DFT results

Task: estimate the r2SCAN meta-GGA result for L12 Cu3Al.
Answer: plasma energy 9.0 eV, root mean square Fermi speed 1.15 ×10⁶ m/s, coupling weighted logarithmic mean phonon energy 17 meV, coupling weighted root mean square phonon energy 22 meV, lambda times mean square phonon energy 130 meV² and phonon energy below which half of lambda lies 17 meV

Task: estimate the DFT (PBEsol) result for GaAl2P3 [Cc] (+2% uniaxial strain along [100], other dimensions held).
Answer: mean electron effective mass 0.34 electron masses

Task: estimate the r2SCAN meta-GGA result for Ba4Ta2O9 [P63/m].
Answer: strongest infrared line 625 cm-1, strongest infrared line's intensity 4209 km/mol, total infrared intensity 12296 km/mol and highest polar longitudinal frequency 786 cm-1

Q: What does r2SCAN meta-GGA give for the Sn-Sr pair (SnHf–SrHf) in m-HfO2 (remark: some electrons of Sn_Hf–Sr_Hf(-4) may be the host's own)?
A: The transition level above valence band (-2/-4) is 4.19 eV.

Task: estimate the r2SCAN meta-GGA result for BeMn3Te4 [P3m1] (remark: not the ground state; without LO-TO splitting).
Answer: highest zone-center phonon frequency 446 cm⁻¹

Q: What does r2SCAN meta-GGA give for Zr5Sn3Sb [P63/mcm] (remark: metallic, and in good metals electrons carry most of the heat)?
A: The bulk over shear modulus is 1.60, the longitudinal sound speed is 5.15 km/s, the transverse sound speed is 3.01 km/s, the mean sound speed is 3.33 km/s, the Debye temperature is 352 K and the minimum lattice thermal conductivity is 0.78 W/(m K).

Q: What does r2SCAN meta-GGA give for Ti2TaZn [P4/mmm]?
A: The interband ε2 (0.5 eV) is 73, the interband ε2 (0.75 eV) is 46, the interband ε2 (1 eV) is 31, the interband ε2 (1.25 eV) is 24, the interband ε2 (1.5 eV) is 19 and the interband ε2 (2 eV) is 20.

Q: What does r2SCAN meta-GGA give for Mg2(PO4)(OH) [Pnma]?
A: The mean Bader charge (Mg) is 1.77 e, the mean Bader charge (H) is 0.56 e, the mean Bader charge (P) is 3.90 e and the mean Bader charge (O) is -1.60 e.

Task: estimate the r2SCAN meta-GGA result for Sc4S3 [Cmmm].
Answer: London penetration depth without defects in r2SCAN, with any correction for spin-orbit coupling 79 nm, coherence length without defects in r2SCAN, with any correction for spin-orbit coupling 2585 nm, product of λ and the phonons' mean square energy in r2SCAN, with any correction for spin-orbit coupling 220 meV² and logarithmic mean energy of the phonons that couple 20.9 meV

Q: What does r2SCAN meta-GGA give for V2FeCo9 [P4/mmm]?
A: The nearest neighbours (Co–Co) is 2.49 Å, the nearest neighbours (Fe–Co) is 2.49 Å and the nearest neighbours (V–Co) is 2.49 Å.

Q: What does r2SCAN meta-GGA give for KPbPdF6 [Imma]?
A: The electron mass (along c) is 1.2 m_e and the electron mass (along a) is 2.0 m_e.

Q: What does rVV10 give for Ti2SnPtS8 [P3m1] (remark: without LO-TO splitting)?
A: The highest zone-center phonon frequency is 358 cm⁻¹.

Task: estimate the r2SCAN meta-GGA result for half-Heusler HfNiSn [F-43m].
Answer: volume 18.7 Å³ per atom
Experiment gives it a volume of 18.77 Å³/atom (diffraction).

Task: estimate the r2SCAN+rVV10 result for C3H5N3O2 [Pna21].
Answer: energy above hull 161 meV/atom, cohesive energy 4.64 eV/atom and density 1.66 g/cm³

Q: What does r2SCAN meta-GGA give for Zr2Zn2In [Cmmm]?
A: The interband ε2 (3 eV) is 12 and the interband ε2 (5 eV) is 11.

Task: estimate the r2SCAN with HSE06 band edges result for a missing O atom (VO) in Sr2PO3N [Pnma] (position 8d, fractional coordinates 0.23, 0.53, 0.33, growth limit with the lowest E_form for this defect) (remark: further charges may be stable).
Answer: formation energy with Fermi level in mid gap 0.91 eV